First-principles data

1. KAmMo2O8 in No. 15: r2SCAN Am-projected spin moment magnitude from a calculation with spin-orbit coupling 5.19 Bohr magnetons
2. Rh3AsP in No. 24: r2SCAN avg. distance from As to its 7 NNs 2.483 angstrom
3. CoPO4 in Cmcm: r²SCAN+U formation energy -1.94 eV per atom
4. scheelite LiYF4: r2SCAN (remark: without LO-TO splitting) highest Γ-point phonon frequency 473 cm⁻¹ [observed: highest zone-centre phonon 447 cm⁻¹ (Raman)]
5. melt-quenched amorphous Ge15As20Te20Se45: r²SCAN+rVV10 (remark: a learned potential made the glass; this method failed its lab check; its conductivities tend to be low) Allen-Feldman thermal conductivity at 300 K 0.130 W/m-K, thermal diffusivity at 300 K 0.103 mm²/s
6. TlF in No. 63: HSE06 theoretical energy gap 2.84 eV
7. Sc5Ir6Zn in No. 71: r2SCAN stiffness matrix element C11 299 GPa, stiffness matrix element C12 136 GPa, stiffness matrix element C13 116 GPa, stiffness matrix element C22 277 GPa, stiffness matrix element C23 137 GPa, stiffness matrix element C33 299 GPa
8. Pb4O2SBr2 in C2/m: r²SCAN+rVV10 first-neighbor distance r(Pb–O) 2.25 angstrom, first-neighbor distance r(Pb–S) 2.85 angstrom, first-neighbor distance r(Pb–Br) 3.19 angstrom
9. C15 HfFe2 in No. 227: PBEsol room-temperature resistivity 20.0 μΩ-cm
10. MgFePt2 in P4/mmm, +0.5% biaxial strain in the (001) plane: EAM (force field) (remark: doubtful: it relaxed to a cell whose proportions differ from the given one's by over 8%) elastic strain energy 0.360 meV atom⁻¹, average in-plane stress (σxx + σyy)/2 (tensile > 0) 0.746 GPa
11. melt-quenched amorphous Ge46Se54: r²SCAN+rVV10 (remark: a learned potential made the glass) harmonic lattice specific heat CV at 100 K 0.228 kJ/(kg K), harmonic lattice specific heat CV at 150 K 0.273 kJ/(kg K), harmonic lattice specific heat CV at 200 K 0.294 kJ/(kg K), harmonic lattice specific heat CV at 250 K 0.305 kJ/(kg K), harmonic lattice specific heat CV at 300 K 0.312 kJ/(kg K), harmonic lattice specific heat CV at 400 K 0.319 kJ/(kg K)
12. Rb2Bi2(SeO3)3F2 in No. 8, Ba_Rb, 2a site at x = 0.42, y = 0, z = 0.34, growth conditions giving the lowest defect formation energy: r²SCAN with HSE06 band edges (remark: further charges may be stable) formation energy in the +1 charge state with the Fermi level at the valence band maximum -1.86 eV